Experimental results

compound, source, unit cell volume [Å³]
"CsHIF7 (P-1, Z = 2, 120 K, diffraction)", lab-measured, 326.5
"Ba2TiSi2O8 (P4bm, 26 atoms per cell, diffraction)", lab-measured, 378.1
"ErTiGe (P4/nmm, Z = 2, diffraction)", lab-measured, 120.4
"OsAl (CsCl type, Pm-3m, Z = 1)", lab-measured, 27.14
"Ti2Ni (Fd-3m, Z = 32, diffraction)", lab-measured, 1450
"Sr3Sc2Cu2S2O5 (I4/mmm, Z = 2, diffraction)", lab-measured, 431.7
"Y(FeP3)4 (Im-3, 34 atoms per cell, polycrystal, 295 K, powder XRD)", lab-measured, 473
"BaC2 (CaC2 type, I4/mmm, 6 atoms per cell)", lab-measured, 136.3